* InI (Cmcm): DD-r2SCANH with spin-orbit coupling calculated band gap 1.93 eV
* AuGa (Pnma), (110) slab: DFT (r2SCAN) work function 4.46 eV
* B2O3-II: hybrid DFT (HSE06) calculated least direct gap 10.98 eV
* TiAl2 (Cmcm): DFT (PBEsol) bulk modulus 110 GPa
* Li4TcO5 (I4/m): DFT (r2SCAN) largest atomic moment 0.49 μB, magnetisation 0.00 T, size of the spin polarisation at Fermi level 0.0 %, lead of parallel spins over the best other order -4 meV per magnetic atom
* NaGaH4 (Ama2): DFT (r2SCAN) formation energy -0.16 eV per atom
* ordered Sc0.5In0.5N (R3m), -1.6% isotropic strain within the (0001) plane: DFT-LDA energy relative to the unstrained cell 6.788 meV/atom, mean in-plane stress, positive in tension -4.757 GPa
* AgHgF8 (Imm2): DFT (PBE) density 3.99 g/cm³, energy above competing phases 13 meV/atom, cohesive energy 2.03 eV/atom, states at Fermi level 1.24 per eV per atom
* Sb2As2S5I2 (C2): r2SCAN+rVV10 formation energy -0.25 eV per atom
* RbBr2Cl (Pnma): r2SCAN+rVV10 density 3.68 g/cm³, energy above competing phases -12 meV/atom, cohesive energy 2.47 eV/atom
* KZnBi2 (I4/mmm): DFT (r2SCAN) volume 33.4 Å³ per atom
* Cs2Mn7As4Te2 (Pmm2): r2SCAN+rVV10 energy above competing phases 20 meV/atom
* alpha-Sc, under 6 GPa: DFT (PBEsol) bulk modulus 76 GPa [experiment: Sc (α, hcp, P63/mmc) at ambient pressure: bulk modulus 56.7 GPa (300 K)]
* Zr2P2S (P-3m1): DFT (PBEsol) (remark: doubtful: it relaxed to a cell whose proportions differ from the given one's by over 8%; without LO-TO splitting) highest zone-center phonon frequency 333 cm⁻¹
* ThRh4Si6 (P-6m2): PBEsol with the coupling to phonons Sommerfeld coefficient γ 13.18 mJ/(mol K²)
* CsSnVSe4 (P21): DFT (PBE) calculated band gap 1.24 eV
* BaAlSiH (P3m1): GW (G0W0@PBE) calculated band gap 1.07 eV
* OsTa3S6 (P6322): DFT (r2SCAN) density 9.00 g/cm³, cohesive energy 6.02 eV/atom, states at Fermi level 0.351 per eV per atom
* NaMnSe2 (P3m1): DFT (r2SCAN) net magnetic moment 1.00 μB per atom
* fluorite-type PtGa2 (Fm-3m), under 4 GPa: DFT (PBE) volume 17.5 Å³ per atom [experiment: PtGa2 (Fm-3m) at ambient pressure: volume 17.21 Å³/atom (diffraction)]
* K2PdP2 (Cmcm): r2SCAN+rVV10 volume 25.7 Å³ per atom [experiment: volume 26.05 Å³/atom (diffraction)]
* hexagonal antiperovskite LiBa3N: r2SCAN+rVV10 density 3.59 g/cm³, cohesive energy 3.02 eV/atom, states at Fermi level 0.60 per eV per atom
* Li4TiS4 (Cmcm): r2SCAN+rVV10 volume 19.0 Å³ per atom
* HfReS2Se2 (P3m1): DFT-LDA (remark: doubtful: it includes the strain energy of another functional's geometry) formation energy -0.82 eV per atom
* cubic CsClO4 (F-43m): DFT (PBE) density 2.88 g/cm³, energy above competing phases 23 meV/atom, cohesive energy 3.09 eV/atom [experiment: CsClO4 (Pnma): density 3.327 g/cm³ (298 K)]
* ZrTe (P-6m2): DFT (PBEsol) (remark: doubtful) density of states within about 0.2 eV of the Fermi level 0.146 states/eV per atom
* CeNb6Ru3 (C2/m): DFT (r2SCAN) formation energy -0.22 eV per atom
* Ge (R-3m): DFT (r2SCAN) density 5.31 g/cm³, energy above competing phases 65 meV/atom, cohesive energy 3.81 eV/atom, states at Fermi level 0.14 per eV per atom [experiment: Ge (diamond, Fd-3m): cohesive energy 3.85 eV per atom (0 K); Ge (phase not stated): density 5.338 g/cm³ (single crystal, 77.2 K)]
* BaThBr6 (C2/c): r2SCAN+rVV10 formation energy -2.13 eV per atom
* hexagonal MoTe2: optB86b-vdW formation energy -0.25 eV per atom [experiment: MoTe2 (P21/m): formation enthalpy -84 kJ/mol (powder, 298.15 K, quoted from O'Hare and Hope)]
* Pd5Cu10Sn3 (P4mm): DFT (r2SCAN) net magnetic moment 0.00 μB per atom
* Cs2NaGaAs2 (Ibam): vdW-DF3-opt2 density 4.56 g/cm³